First-principles data

Task: estimate the r2SCAN result for Ca3Cd2O5 (space group #12).
Answer: mean Bader basin volume (Ca) 11.3 Å³, mean Bader basin volume (Cd) 14.8 Å³ and mean Bader basin volume (O) 14.2 Å³

Task: estimate the r2SCAN result for Zr5CBi3 (space group #193) (remark: metallic, and in good metals electrons carry most of the heat).
Answer: bulk over shear modulus 2.18, longitudinal sound speed 4.21 km/s, transverse sound speed 2.25 km/s, mean sound speed 2.51 km/s, Debye temperature 270 K and minimum lattice thermal conductivity 0.63 W/(m K)

Q: What does r²SCAN+U give for ZnW2O6 (space group Cc)?
A: The highest phonon frequency is 886 cm-1 and the highest longitudinal phonon frequency at gamma is 886 cm-1.

Task: estimate the HSE06 result for AlB2-type NbB2 (space group P6/mmm) (+0.8% biaxial strain in the (10-10) plane).
Answer: volume 9 Å³/atom

Q: What does r²SCAN+U fit to orders, Monte Carlo give for double perovskite Ba2NiMoO6 (transition: Néel)?
A: The Néel temperature by the fit to orders is 37 K.
When it is measured, the Néel temperature is 64.3 K (for Ni, of the Ni moments, by neutron diffraction, on a powder).

Q: What does HSE06 with spin–orbit coupling give for Al5P3Se3 (space group Pmm2)?
A: The undoped Seebeck coefficient (b, 900 K) is -1064 μV/K and the undoped Seebeck coefficient (c, 900 K) is -902 μV/K.

Q: What does PBEsol give for Y2CoSi2 (space group C2/m)?
A: The bulk modulus is 107 GPa.

Task: estimate the r2SCAN result for type-II clathrate Si (space group Fd-3m).
Answer: calculated band gap 1.5 eV
As measured, Si (adamantine, Fd-3m) has a band gap of 1.12 eV (300 K).

Q: What does r2SCAN give for CrCoNi6 (space group #38)?
A: The resistivity times mean free path along worst axis is 11.3 ×10⁻¹⁶ Ω m² and the spin polarisation of current is 3 %.

Task: estimate the r²SCAN+U result for YFeW2O8 (space group P-1) (at 300 K).
Answer: frequency below which heat is carried in 100 nm grains (50%) 63 cm-1 and frequency below which heat is carried in 100 nm grains (90%) 304 cm-1

Q: What does r²SCAN with spin–orbit coupling give for Cu2CdGeTeS3 (space group Cm) (remark: The undoped crystal's own electrons and holes change the coefficient by 10 μV/K or more up to 10¹⁸ per cm³ at 600 K and up to 10¹⁹ at 900 K, and the second set's often at heavier doping and lower temperature too. Those values, of which some even have their sign reversed, hang on the gap, and on giving electrons and holes the same relaxation time. r2SCAN usually makes a gap too narrow. HSE06 gives these bands a gap of 1.17 eV)?
A: The undoped Seebeck coefficient with scattering by density of states (300 K) is -810 μV/K, the undoped Seebeck coefficient with scattering by density of states (600 K) is -386 μV/K and the undoped Seebeck coefficient with scattering by density of states (900 K) is -243 μV/K.

Q: What does r2SCAN give for ScNiRuGa (space group F-43m)?
A: The volume is 14 Å³/atom.

Q: What does r2SCAN give for CaCl4 (space group #2)?
A: The static dielectric constant is 9.

Task: estimate the r²SCAN shifted to the HSE06 gap result for CeAgVO5 (space group #15).
Answer: refractive index at 589 nm (perpendicular to the bc plane) 2.08, refractive index at 589 nm (along b) 2.15 and refractive index at 589 nm (along c) 2.25

Q: What does r²SCAN with spin–orbit coupling give for electrons in ZnRh2O4 (space group #227)?
A: The Seebeck coefficient at 300 K (doping 1e+18 per cm³) is -572 μV/K, the Seebeck coefficient at 300 K (doping 1e+19 per cm³) is -375 μV/K, the Seebeck coefficient at 300 K (doping 1e+20 per cm³) is -189 μV/K and the Seebeck coefficient at 300 K (doping 1e+21 per cm³) is -59 μV/K.

Q: What does PBEsol give for SrHfO3 (space group #167)?
A: The formation energy is -3.5 eV/atom.
Experiment gives SrHfO3 (monoclinic) a formation enthalpy of -1827 kJ/mol, or -3.787 eV/atom.

Q: What does r2SCAN give for La2CoNi3 (space group R-3m)?
A: The formation energy is -0.1 eV/atom.

Task: estimate the r²SCAN+rVV10 result for a tetragonal Hf3Te2(001)/tetragonal AgTaF6(001) junction (remark: this method failed a lab check: work of separation).
Answer: work of separation 0.52 J/m²

Q: What does r²SCAN+U give for FeSbO4 (space group Pbcn)?
A: The density is 6.02 g/cm³ and the energy above competing phases is 73 meV/atom.
In the lab, FeSbO4 (rutile, P42/mnm) shows a density of 6 g/cm³ (powder).

Q: What does r²SCAN+rVV10 give for CaAl2Se4 (space group Cccm) (at 600 K)?
A: The cubic forces at classical thermal displacements percent of harmonic is 23, the four phonon percent of heat carrying phonons scattering is 17 and the tunnelling percent of conductivity is 18.

Task: estimate the r²SCAN+U result for NiNbO4 (space group #12).
Answer: states at the Fermi level 0.22 per eV per atom

Q: What does r2SCAN give for CdGaSbTe (space group #160)?
A: The volume is 32 Å³/atom.

Task: estimate the r2SCAN result for NaScBi2O6 (space group #146).
Answer: electron effective mass 0.50 m_e

Q: What does HSE06 give for an In substitutional on Ge in beta-MoGe2 (space group #139) (1 in 18)?
A: The density of states within about 0.4 eV of the Fermi level is 0.207 states/eV per atom.

Q: What does r²SCAN+rVV10 give for C18H14N4O2 (space group #2)?
A: The volume is 9 Å³/atom.
In experiments on it, the volume is 9.62 Å³/atom (293 K, diffraction).

Task: estimate the r²SCAN+rVV10 result for a rock-salt ThGe(100)/L12-ordered CuAu3(100) junction.
Answer: work of separation 2.65 J/m², shortest distance across 2.52 Å and contact potential -0.999 eV

Q: What does PBEsol give for Sc3TiO (space group #221) (on the lattice of Sc3SnO) (remark: doubtful: differences from other cells or methods may come from unequal k-meshes, smearings or other settings)?
A: The largest spin moment on one atom is 1.033 μB.

Task: estimate the r²SCAN+rVV10 result for KMgIrCl6 (space group #163).
Answer: volume 26 Å³/atom

Task: estimate the rev-vdW-DF2 result for CdIn2F4 (space group #139).
Answer: magnetic moment 0.0 μB/atom

Task: estimate the HSE06 result for Cs3La2ScS6 (space group #8).
Answer: formation energy -2.0 eV/atom

Q: What does r²SCAN+U give for V3OF5 (space group #12)?
A: The electrons per atom (filled shells, V 3d) is 3.3, the band centre from the valence band top (filled shells, V 3d) is -1.57 eV, the electrons per atom (filled shells, O 2p) is 5.0, the band centre from the valence band top (filled shells, O 2p) is -4.08 eV, the electrons per atom (filled shells, F 2p) is 5.7 and the band centre from the valence band top (filled shells, F 2p) is -7.05 eV.

Task: estimate the r²SCAN, Reuss's bound at 300 K result for Hf8C5 (space group R-3m).
Answer: Reuss bulk modulus at 300 K by r2SCAN 172.7 GPa